crystal & symmetry & system & method & remark & result & lab value \\
\hline
rhombohedral Ga$_{4}$B$_{3}$Sb$_{7}$ & R3m & - & PET-OMAD-S (machine-learned potential) & - & V/N 24 Å^3/atom & - \\
zinc-blende InP & F-43m & C on P's site next to a vacancy of P & HSE & at or just beyond a band edge in HSE06 & ε(0/2−) − E$_{v}$ 1.41 eV; E$_{c}$ − ε(0/2−) -0.06 eV & - \\
monoclinic MgBeMn$_{2}$Te$_{4}$ & Cm & +3% strain applied along the [010] axis & HSE & - & calculated energy band gap 2.6 eV & - \\
Ir2Sn3 & C2/c & - & r²SCAN & - & minimum Ir–Sn interatomic distance 2.61 Å & - \\
Ti7Pd & I4/mmm & - & r²SCAN & - & V/N 17 Å^3/atom & - \\
KNa2P & Fm-3m & - & HSE & - & V/N 23 Å^3/atom & - \\
hexagonal YMgGa & P$\bar{6}$2m & free holes & HSE06+SOC & - & Seebeck coefficient at 900 K and a carrier concentration of 1e+18 cm⁻³ -27 uV/K; Seebeck coefficient at 900 K and a carrier concentration of 1e+19 cm⁻³ -27 uV/K; Seebeck coefficient at 900 K and a carrier concentration of 1e+20 cm⁻³ -22 uV/K; Seebeck coefficient at 900 K and a carrier concentration of 1e+21 cm⁻³ 45 uV/K & - \\
tetragonal Cu$_{3}$MnSe$_{4}$ & I$\bar{4}$2m & - & r2SCAN+SOC & - & magnetocrystalline anisotropy K -0.14 MJ/m³; magnetic anisotropy energy (MAE) -0.15 meV per magnetic atom; net spin magnetization 0.16 T & - \\
tetragonal TiPd$_{3}$Zn$_{2}$ & P4/mmm & - & r²SCAN & - & spectral width of the indefinite-permittivity range 0.00 eV; average interband contribution to Im(ε) in the 800–2500 nm range 39 & - \\
tetragonal CaZn$_{3}$Ga & I4mm & - & WC & - & density of states within about 0.2 eV of the Fermi energy 0.380 states/eV per atom & - \\
NiGaGe & R-3m & - & r²SCAN & - & K$_{0}$ 120 GPa & - \\
trigonal KRhTe$_{2}$ & P$\bar{3}$m1 & - & GGA-PBEsol & without LO-TO splitting & highest-frequency Γ mode without LO–TO splitting 206 cm-1 & - \\
Na2NiRh2S6 & C2/m & - & r²SCAN & - & energy above the hull (EAH) 28 meV/atom; E$_{coh}$ per atom 3.99 eV per atom; crystal density 4.06 g/cm3 & - \\
I4/mmm Pr$_{2}$O$_{2}$Te (101) covered by Pnma BaCu$_{2}$S$_{2}$ (101) & - & - & r2SCAN+rVV10 with HSE06 band edges & 4f levels left out & VBO (film − the substrate) -0.0600 eV; CBO (film − the substrate) -0.275 eV & - \\
cubic LaAlF$_{6}$ & Fm$\bar{3}$m & -2% strain applied along the [110] axis & AM05 & doubtful & hole effective mass (harmonic mean over directions) 5.491 m0 & - \\
monoclinic C$_{7}$H$_{5}$As & Pc & - & HSE06+D3 & - & calculated energy band gap 3.3 eV & - \\
hexagonal FeInO3 & P63/mmc & - & r²SCAN & - & elastic shear modulus 74 GPa; E 196 GPa & - \\
tetragonal FeSn$_{4}$ & P4/mmm & - & r²SCAN & - & crystal density 7.29 g/cm3; E$_{compound}$ − E$_{competing}$ phases 136 meV/atom; E$_{coh}$ per atom 3.41 eV per atom; Fermi-level density of states 0.35 per eV per atom & - \\
anorpiment (As$_{2}$S$_{3}$) & - & point defect $\mathrm{F_{S}}$, 2i site at (0.31, 0.78, 0.62), under the growth conditions most favorable for the defect & r2SCAN+rVV10 with HSE06 band edges & - & ΔH$_{f}$ (E$_{F}$ = E$_{VBM}$ + E$_{g}$/2) 1.12 eV & - \\
Ia$\bar{3}$ Dy$_{2}$O$_{3}$ (110) deposited on F$\bar{4}$3m CdSe (110) & - & - & r2SCAN+rVV10 & - & W$_{sep}$ 0.68 J/m2; shortest interatomic distance across the interface 2.20 Å; interface dipole potential -1.43 eV & - \\
TlZn2AuO4 & R-3m & - & r²SCAN & - & weight loss as zinc in the first decomposition step 11.0 % & - \\
rhombohedral ZrTi$_{2}$B$_{6}$ & R$\bar{3}$m & fixed Ti$_{2}$GaB$_{6}$ cell & r²SCAN & - & density of states within about 0.2 eV of the Fermi energy 0.126 states/eV per atom & - \\
cubic LiZrRuAs & F$\bar{4}$3m & - & LDA (VWN) & - & calculated min. direct gap 1.145 eV & - \\
tetragonal NaMgAs & P4/nmm & - & HSE & - & calculated smallest direct gap 1.78 eV; bandgap calculated with spin–orbit coupling (SOC) 1.69 eV & - \\
tetragonal FeSc(AsO$_{4}$)$_{2}$ & I$\bar{4}$m2 & - & r2SCAN+U and HSE06 & - & maximum thickness-shear-mode (TSM) coupling coefficient k² 0.4 %; maximum effective transverse piezoelectric coefficient e$_{31}$,f 0.36 C m⁻²; energy harvesting figure of merit in the optimum orientation 0.57 GPa & - \\
Sc2ZrPdO & P4/mmm & - & r²SCAN & - & density of electronic states at ε$_{F}$ 0.85 per eV per atom & - \\
stannite-type Cu$_{2}$CdSnSe$_{4}$ & - & - & CHGNet 0.3.0 (machine-learned potential) & without LO-TO splitting & highest-frequency Γ mode without LO–TO splitting 152 cm-1 & - \\
Cd5Se3Te2 & R3m & (010) surface, 6.6 Å film & GGA-PBEsol & - & calculated energy band gap 1.4 eV & CdSe0.6Te0.4 (hexagonal, P63mc): band gap 1.55 eV (film, optical absorption) \\
orthorhombic La$_{3}$TiO$_{6}$ & Cmc2$_{1}$ & - & HSE & - & calculated smallest direct gap 1.65 eV; crystal density 5.81 g/cm3; E$_{compound}$ − E$_{competing}$ phases 68 meV/atom & - \\
Ba3Hf2PbO9 & P-3m1 & - & HSE06+BSE & - & lowest direct exciton binding energy 0.784 eV; n$_{BSE}$(589 nm) 2.228 & - \\
orthorhombic Fr$_{2}$P$_{2}$S$_{6}$ & Immm & - & r2SCAN+rVV10 & - & VB1–VB2 splitting 0.10 eV & - \\
tetragonal Ba$_{2}$OTe & P4/nmm & point defect $\mathrm{V_{Te}}$ & r2SCAN+rVV10 with HSE06 band edges & - & zero-phonon line energy E$_{ZPL}$ for capture of a hole by the defect with charge +1 1.45 eV; lattice reorganization energy λ (h⁺ capture, initial q = +1) 0.48 eV; mean phonon energy of the q → q + 1 hole-capture transition with q = +1 23 meV; lower bound on the HR factor for hole capture at charge +1 20.6; classical hole capture barrier (q = +1) 0.50 eV; emission maximum assuming radiative hole capture by a center of charge +1 0.98 eV & - \\